Simulation summary

According to r2SCAN + SOC, electrons in Na3H5Se4O16 in P-1 has a Seebeck coefficient at 300 K (doping 1e+18 per cm³) of -435 μV/K, a Seebeck coefficient at 300 K (doping 1e+19 per cm³) of -242 μV/K, a Seebeck coefficient at 300 K (doping 1e+20 per cm³) of -85 μV/K and a Seebeck coefficient at 300 K (doping 1e+21 per cm³) of -19 μV/K.

According to r²SCAN, Ca₃HfPd₄ in P4/mmm has an elastic constant (C11) of 111 GPa, an elastic constant (C12) of 68.3 GPa, an elastic constant (C13) of 49.0 GPa, an elastic constant (C33) of 117 GPa, an elastic constant (C44) of 29.2 GPa and an elastic constant (C66) of 34.2 GPa.

At the rVV10 level, C22H24Se4 in P-1 (remark: doubtful: the cell isn't fully relaxed) shows a formation energy of -0.1 eV per atom.

At the SOGGA level, the P_Te defect (site 2 of 5) in La₄SbTe₇ in P-4m2 (substitution level 1/14) shows a density of states within about 0.4 eV of the Fermi level of 0.221 states/eV per atom.

According to r2SCAN + SOC, CaSO₃ (calcium sulfite) in P2₁/c has a valence spin splitting of 0.00 meV, a valence spin splitting coefficient α of 0.00 eV Å, a conduction spin splitting of 0.00 meV and a conduction spin splitting coefficient α of 0.00 eV Å.

At the r2SCAN+rVV10 level, 85.7SiO₂·14.3Al₂O₃ glass (remark: a learned potential made the glass) shows a mean Born charge (Al) of 2.63 e, a mean Born charge (O) of -1.62 e and a mean Born charge (Si) of 3.18 e.

According to r2SCAN+rVV10 shifted to the HSE06 gap, NaPuBr₄ in C2/m has a refractive index at long wavelengths of 1.76, an electronic permittivity of 3.09, a refractive index at 589 nm of 1.79, a birefringence at long wavelengths of 0.070, a birefringence at 589 nm of 0.077 and a Abbe number of 38.

At the r²SCAN level, CsNa₄Ag₃F₁₂ in Im-3 shows an electrons per atom (filled shells, Cs 5p) of 5.9, a band centre from the Fermi level (filled shells, Cs 5p) of -6.02 eV, an electrons per atom (filled shells, Ag 4d) of 9.0, a band centre from the Fermi level (filled shells, Ag 4d) of -3.35 eV, an electrons per atom (filled shells, F 2p) of 5.6 and a band centre from the Fermi level (filled shells, F 2p) of -3.20 eV.

At the r²SCAN level, NbPd₂Pt in I4/mmm shows a mean Bader basin volume (Nb) of 12.5 Å³, a mean Bader basin volume (Pd) of 15.4 Å³ and a mean Bader basin volume (Pt) of 18.2 Å³.

According to HSE, Rb2K3NaF6 in C2 (remark: doubtful) has a hole mass (harmonic mean over directions) of 5.465 m_e.

At the r2SCAN+rVV10 level, 3R graphite (carbon) (under uniaxial strain of +2% in the [0001] direction) shows a lattice constant a of 2.458 Å, a lattice constant c of 10.23 Å, a density of 2.237 g/cm³, a mean distance to the nearest neighbour of 1.419 Å, a shortest distance from C to its first shell of neighbours of 1.419 Å and a longest distance from C to its first shell of neighbours of 1.419 Å. Experimentally, unstrained C (3R graphite, R-3m) has a = 2.46 Å. Experimentally, unstrained C (phase not stated) has a density of 3.51 g/cm³.

At the LAK level, a neutral La interstitial in LaRh2P2 in P3221 (30-atom cell) shows a density of states within about 0.4 eV of the Fermi level of 0.436 states/eV per atom.

According to HSE06+D3, CdI2-type VCl2 in P-3m1 has a calculated least direct gap of 4.31 eV.

At the r2SCAN+rVV10 level, Ga₂SbSe₂ in R-3m (remark: without spin-orbit coupling) shows a calculated band gap of 0.1 eV.

According to HSE, InAl₆P₆Sb in R3m has a calculated band gap of 0.6 eV.

According to PBEsol+DMFT, HfTaFe₄ in P-3m1 has a largest lasting moment of a d shell in the paramagnet of 0.816 μB, a largest instantaneous moment of a d shell of 1.998 μB and a mass enhancement of the quasiparticles of 1.978.

According to PBEsol+DMFT, TiSi₄C₅ in I-4 has a largest lasting moment of a d shell in the paramagnet of 0.024 μB and a largest instantaneous moment of a d shell of 1.408 μB.

According to GGA-PBEsol, Sr₂AsI in R-3m has a mean electron effective mass of 0.40 electron masses.

At the r²SCAN level, NiAu₁₄In in Amm2 shows a formation energy of 0.0 eV per atom.

According to r²SCAN, Na₂ZrSi₄O₁₁ in C2/c has an energy above hull of 0.0 meV/atom, a cohesive energy of 6.22 eV/atom and a density of 2.99 g/cm³. In the lab, it shows a density of 2.97 g/cm³ (vlasovite).

At the r²SCAN level, CaRhPd₂In₄ in R-3m shows a reflectance (450 nm) of 40 %, a reflectance (550 nm) of 54 %, a reflectance (633 nm) of 62 % and a reflectance (650 nm) of 62 %.

According to SCAN0, GaAl4P5 in I-4m2 (on the lattice of GaAl4As5) has a calculated band gap of 3.2 eV.

At the r²SCAN level, FrZnBP2O8 in P-1 shows a formation energy of -2.4 eV per atom.

At the r²SCAN level, Mo3Al4B2 in P-3m1 shows a volume of 14 Å³ per atom.

At the r2SCAN+U level, olivine-type lithium nickel phosphate shows a largest spin moment within a sphere of 1.73 μB and a best other order less best altermagnet of -3.0 meV per magnetic atom. In the lab, it shows an ordered moment of 2.2 μB (olivine, for Ni).

According to r²SCAN, PaPt₂Zn in R-3m has an absorption of a small sphere in water (400 to 700 nm) of 13 μm²/μm³ and an absorption of a small sphere in water (700 to 1350 nm) of 4.8 μm²/μm³.

At the r²SCAN level, Rh2CuBi in Fm-3m shows a net magnetic moment of 0.0 μB per atom.

At the optB88-vdW level, Ni₃Sn₄ in C2/m shows a formation energy of -0.2 eV per atom. Experimentally, it has a formation enthalpy of -168 kJ/mol (298 K).

At the r2SCAN+rVV10 level, Ru(CO)₆(BF₄)₂ in I4/m shows an electron density of states mass of 13 m_e, an effective density of conduction states at 300 K of 1.2e+21 per cm³, a distance to the next conduction band of 0.00 eV, a hole mass of 13 m_e, a hole density of states mass of 16 m_e and an effective density of valence states at 300 K of 1.6e+21 per cm³.

According to r2SCAN+U+rVV10, KCu₂MoCl₈ in P-1 has an other spins edge below the valence band top of 0.42 eV and an other spins edge above the conduction band bottom of 1.59 eV.

At the r²SCAN level, Ca₂Ag₄In₃ in Cmce shows a reflectance (450 nm) of 65 %, a reflectance (550 nm) of 72 %, a reflectance (633 nm) of 74 % and a reflectance (650 nm) of 74 %.

At the r²SCAN level, Zr₂TaCu₂C₃ in I4/mmm shows a volume of 12 Å³ per atom.